Calculated properties

[DFT (r2SCAN)] CuNiIO6 in P42nm: occupation n_3d per Cu atom = 8.9, band center ε_3d − E_F of occupied Cu states = -3.56 eV, occupation n_3d per Ni atom = 8.1, band center ε_3d − E_F of occupied Ni states = -1.89 eV, occupation n_5p per I atom = 1.5, band center ε_5p − E_F of occupied I states = -7.33 eV
[r2SCAN+rVV10] cubic Nb3Sn (100) deposited on cubic CsCl (110): shortest interatomic distance across the interface = 2.56 Å, dipole-induced potential shift at the interface = 1.75 eV
[hybrid DFT (HSE06)] Sn3SiO5 in Cc: calculated VBM–CBM gap = 2.45 eV
[DFT (r2SCAN)] HfTa4W in C2/m: heat of formation = 0.04 eV per atom
[r2SCAN+rVV10] La6MgTe8 in Fm-3m: orbital-resolved DOS at E_F for La 5d (eV⁻¹ per La atom) = 0.62, orbital-resolved DOS at E_F for La 4f (eV⁻¹ per La atom) = 0.13, orbital-resolved DOS at E_F for Te 5s (eV⁻¹ per Te atom) = 0.002, orbital-resolved DOS at E_F for Te 5p (eV⁻¹ per Te atom) = 0.040
[DFT (r2SCAN)] ZrNiAl-type LaPtSn: electrical resistivity along the a axis at room temperature = 78 μΩ-cm, ρ_c(300 K) = 36 μΩ-cm
[DFT (r2SCAN)] Y2GaSn2 in C2/m: reflectance at a wavelength of 450 nm = 51 %, reflectance at a wavelength of 550 nm = 50 %, reflectance at a wavelength of 633 nm = 50 %, reflectance at a wavelength of 650 nm = 50 %
[r2SCAN+rVV10] C15H10ClNOS2 in P-1: convex hull distance ΔE_hull = 243 meV per atom, cohesive energy (E_coh) = 5.18 eV per atom, D_calc = 1.60 g/cc
[DFT (r2SCAN)] MnPd4Cu2Te in R-3m: largest magnetic moment from the spin density integrated over an atomic sphere = 4.19 Bohr magnetons
[r2SCAN+rVV10] Ag2Te3S in Cc: convex hull distance ΔE_hull = 50 meV per atom, cohesive energy (E_coh) = 2.83 eV per atom, D_calc = 6.69 g/cc, energy of formation including the spin-orbit interaction = 0.000 eV per atom
[PET-MAD-S 1.6 (machine-learned potential)] ZnSnGePAs in P1: heat of formation = -0.07 eV per atom
[r2SCAN+rVV10] YF3 (001) (β-YF3 type)/Ni (111) interface (remark: this method failed a lab check: a work of adhesion's change between two substrates): separation work = 0.79 J/m^2, min(W_sep, 2γ_metal) = 0.79 J/m^2, θ_c = 133 deg
[DFT (r2SCAN)] Au contact on CdS (10-10): interfacial energy = 0.78 J/m^2
[MACE-MPA-0 (machine-learned potential)] AgAlS2 (silver aluminium sulfide) in Pna21: volume per atom = 21.9 Å^3/atom [experiment: AgAlS2 (P3m1): volume = 18.14 Å³/atom (diffraction)]
[r2SCAN+rVV10 with HSE06 band edges] fcc Cu (110) contact to tetragonal Bi2O2Se (112) (remark: this method failed a lab check: a barrier's change between two metals on one substrate): electron injection barrier = -0.425 eV, hole injection barrier = 1.37 eV
[HSEsol] Ca3LaSb3 in P213: calculated direct gap E_g^dir = 1.24 eV, calculated E_g^SOC = 0.97 eV, D_calc = 4.86 g/cc, energy above the lowest-energy combination of other phases = -17 meV per atom
[r2SCAN+rVV10] Y2ZnSe4 in Fd-3m: DOS effective mass m_d* of the conduction band = 0.21 mₑ, CB effective density of states at room temperature = 2.4e+18 cm^-3, energy distance from the lowest conduction band to the next = 1.39 eV, effective hole mass = 0.79 mₑ, valence band DOS mass = 1.8 mₑ, N_V (300 K) = 6e+19 cm^-3
[DFT (r2SCAN)] CuAg2Zn4 in C2/m: distance between the nearest copper and zinc atoms = 2.53 Å, distance between the nearest copper and silver atoms = 2.68 Å
[DFT (r2SCAN)] BaGaSn in P-6m2: unscreened Drude plasma frequency ħω_p = 3.86 eV, minimum unscreened plasma energy over polarizations = 2.35 eV, energy of the lowest plasmon mode = 10.80 eV, interband absorption onset energy = 0.65 eV, solar-weighted absorptance of an optically thick sample = 55 %, daylight transmission at 10 nm thickness = 29 %
[r2SCAN with HSE06 band edges] AgSnO(PO4) in C2/c, V(O) center, 8f position, fractional coordinates 0.18, 0.42, 0.9, with the compound's decomposition products as reservoirs (remark: further charges may be stable): energy of defect formation with the Fermi level at the gap centre = 3.32 eV
[r2SCAN+rVV10] amorphous Ge40Zr40Hf20 oxide (remark: a learned potential made the glass): material density = 5.738 g/cc, Young modulus = 113.678 GPa, mean coordination of the cations = 5.574, mean bond distance = 2.019 Å, formation energy per atom = -2.896 eV per atom
[PBEsol+SOC] Ce4IrSeS2 in P2/m, in the unit cell of La4IrSeS2: electronic density of states near the Fermi level (within about 0.2 eV) = 3.965 states/eV per atom, maximum local spin moment = 0.722 Bohr magnetons, maximum absolute local orbital moment = 0.682 Bohr magnetons
[r2SCAN + spin-orbit coupling] Al4CON2 in I-42m, holes: highest power factor normalised by the relaxation time at room temperature = 13 ×10¹⁰ W/(m K² s), highest power factor normalised by the relaxation time at 600 K = 34 ×10¹⁰ W/(m K² s), highest power factor normalised by the relaxation time at 900 K = 53 ×10¹⁰ W/(m K² s)
[r2SCAN+rVV10] Bi2AsS in R-3m: unscreened Drude plasma frequency ħω_p = 6.77 eV, minimum unscreened plasma energy over polarizations = 5.79 eV, energy of the lowest plasmon mode = 7.16 eV, −ε′/ε″ (633 nm) = 0.52, solar-weighted absorptance of an optically thick sample = 25 %, daylight transmission at 10 nm thickness = 8 %